Computed values

When BiAgRbCs (space group Amm2, no. 38) is calculated with PET-MAD-S 1.6 (machine-learned potential), the Debye temperature Θ_D from the average sound velocity is 102.4 K.
When NpNa₂K₂S₄ (space group C2/m, no. 12) is calculated with r²SCAN+rVV10, the net spin moment is 0.0 μ_B/atom.
We ran DFT-r2SCAN on RuLuCa₂O₆ (space group P4/mmm, no. 123) and found that its net spin moment is 0.3 μ_B/atom.
We ran DFT (LDA) on B20 NiSi (space group P2₁3, no. 198) and found that its DOS near E_F (about ±0.4 eV) is 0.354 states/eV per atom.
We ran DFT-r2SCAN on SiPN₃ (space group P2₁, no. 4) (remark: signs depend on the cell's orientation) and found that its r52 is 0.08 pm/V and its r63 is -0.06 pm/V.
When ordered Hf₃Te₁.₅Se₀.₅ (space group Amm2, no. 38) is calculated with HSE06+D3(BJ), the calculated energy gap is 0.0 eV.
When ordered CdTe₀.₇₅S₀.₂₅ (space group Pmm2, no. 25) is calculated with r²SCAN with spin–orbit coupling (remark: The undoped crystal's own electrons and holes change the coefficient by 10 μV/K or more up to 10¹⁸ per cm³ at 900 K, and the second set's often at heavier doping and lower temperature too. Those values hang on the gap, and on giving electrons and holes the same relaxation time. r2SCAN usually makes a gap too narrow. HSE06 gives these bands a gap of 1.15 eV), the S_a (undoped, 600 K) is -204 μV/K, the S_a (undoped, 900 K) is -153 μV/K, the undoped thermopower at 600 K with ∇T along b is -684 μV/K, the undoped thermopower at 900 K with ∇T along b is -462 μV/K, the thermoelectric power of the undoped crystal parallel to the c axis at 600 K is -547 μV/K and the thermoelectric power of the undoped crystal parallel to the c axis at 900 K is -366 μV/K.
We ran r²SCAN+U on NiV2O5 (space group Cmcm) and found that its cell volume per atom is 12 Å^3/atom.
We ran r²SCAN shifted to the HSE06 gap with spin–orbit coupling on K2TiAt6 (space group Fm-3m) and found that its α_direct at λ = 589 nm is 16 per μm and its ideal solar cell efficiency for a 0.5 μm thick absorber with direct absorption only is 31.5 %.
We ran r²SCAN+rVV10 on IrSrSb (space group C2/m, no. 12) and found that its mean atoms-in-molecules (AIM) charge on Sr is 1.41 e, its mean atoms-in-molecules (AIM) charge on Ir is -1.15 e and its mean atoms-in-molecules (AIM) charge on Sb is -0.26 e.
We ran DFT-r2SCAN on IrRhP (space group F4̄3m, no. 216) and found that its Re(ε) at 633 nm is 1.9 and its imaginary part of the dielectric function at 633 nm is 14.
We ran DFT-PBEsol on RbK2Cu3As2 (space group R-3m) (remark: doubtful) and found that its relative permittivity ε_r (electronic contribution, averaged over directions) is 8.070 and its long-wavelength index of refraction (isotropic average) is 2.841.
We ran r²SCAN+rVV10 on AcKPo₂ (space group R3̄m, no. 166) and found that its mean atoms-in-molecules (AIM) charge on K is 0.79 e, its mean atoms-in-molecules (AIM) charge on Ac is 1.86 e and its mean atoms-in-molecules (AIM) charge on Po is -1.32 e.
When Fm-3m CaF2(111) on P-3m1 MgAl2C2(0001) is calculated with r²SCAN+rVV10, the ideal work of separation is 0.519 J m-2, the shortest nearest-neighbour distance across the interface is 1.86 Å and the interfacial dipole is -1.27 eV.
When Bi₂PbPo₄ (space group R3̄m, no. 166) is calculated with DFT-HSE06, the calculated monolayer energy gap is 0.82 eV.
When ordered LiNbSe₁.₅S₀.₅ (space group P3m1, no. 156) (+3% uniaxial strain along [11-20]) is calculated with DFT-r2SCAN, the cell volume per atom is 18 Å^3/atom.
When SnGe₂ (space group P3̄m1, no. 164) (-0.5% biaxial strain in the (0001) plane) is calculated with HSE12, the DOS near E_F (about ±0.2 eV) is 0.015 states/eV per atom, the total energy per atom referenced to zero strain is 0.600 meV/atom and the half-trace of the in-plane stress tensor (compression negative) is -0.743 GPa.
We ran DFT-PBEsol on Cu₆Ir (space group R3̄m, no. 166) (-0.5% uniaxial strain along [0001]) and found that its cell volume per atom is 12 Å^3/atom.
When K3LuCl6 (space group R-3) is calculated with r²SCAN+rVV10, the formation energy per atom is -2.5 eV/atom.
We ran DFT-r2SCAN on Ga₂InLaO₆ (space group P2₁2₁2₁, no. 19) and found that its theoretical density is 6.75 g/cm3 and its E_coh per atom is 5.29 eV/atom.
We ran DFT-r2SCAN on Ga₅AgSe₄S₄ (space group P4̄2m, no. 111) (remark: signs depend on the cell's orientation) and found that its second-order nonlinear coefficient d14 is 22.0 pm/V.
When GaIrFeHf (space group F4̄3m, no. 216) is calculated with DFT-r2SCAN, the vibrational free energy at 50 K is 31 meV/atom, the vibrational free energy at 100 K is 27 meV/atom, the vibrational free energy at 200 K is 10 meV/atom, the vibrational free energy at 298 K is -19 meV/atom, the vibrational free energy at 600 K is -150 meV/atom and the vibrational free energy at 1000 K is -383 meV/atom.
We ran DFT-r2SCAN on KRbTl2O2 (space group Cm) and found that its directional harmonic mean hole mass ⟨1/m_h*⟩⁻¹ is 1.721 m₀.
As measured, Y2O3 (Ia-3) has an optical gap of 5.61 eV (polycrystal, Tauc analysis of the UV absorption edge). When cubic Y2O3 (space group Ia-3) is calculated with DFT-r2SCAN, the calculated energy gap is 4.7 eV.
We ran r²SCAN+U on Mn₃NiY₄O₁₂ (space group P1̄, no. 2) and found that its C44 is 110 GPa, its C55 is 83.4 GPa, its C66 is 86.8 GPa, its C14 is 2.8 GPa, its C15 is 4.8 GPa and its C16 is 2.7 GPa.
When NpHgTl₂Br₆ (space group R3, no. 146) is calculated with r²SCAN+rVV10, the on-site magnetic moment m_Np is 2.97 μB.
We ran DFT (LDA) on ZnMg₅O₆ (space group R32, no. 155) and found that its calculated direct band gap is 2.804 eV.
When the (111̄) face of ordered Sc₀.₂₅Al₀.₇₅N (space group Cm, no. 8) (Al₂N₂ termination above ScAlN₂, from the bulk band edges) is calculated with DFT-HSE06, the surface electron affinity (EA) is 2.0 eV.
We ran DFT-r2SCAN on Zn₆CuTi (space group Amm2, no. 38) and found that its ρλ along the worst axis is 21.8 ×10⁻¹⁶ Ω m².
When TiPa₂Na₃Se₆ (space group C2/m, no. 12) is calculated with DFT-r2SCAN, the cell volume per atom is 25 Å^3/atom.
We ran HSE06 with spin–orbit coupling on n-type conduction in ordered SrHf₀.₂₅Ti₀.₇₅O₃ (space group Cmmm, no. 65) and found that its Seebeck coefficient S at T = 900 K and doping concentration 1e+18 cm⁻³ is -640 μV/K, its Seebeck coefficient S at T = 900 K and doping concentration 1e+19 cm⁻³ is -442 μV/K, its Seebeck coefficient S at T = 900 K and doping concentration 1e+20 cm⁻³ is -248 μV/K and its Seebeck coefficient S at T = 900 K and doping concentration 1e+21 cm⁻³ is -111 μV/K.
When LaMg₃ (space group P6₃/mmc, no. 194) is calculated with DFT-r2SCAN, the theoretical density is 3.186 g/cm3, the mean nearest-neighbour distance is 3.280 Å, the a is 6.964 Å, the length of lattice vector c is 5.257 Å and the mean bond length between the La site and its 12 nearest neighbours is 3.427 Å.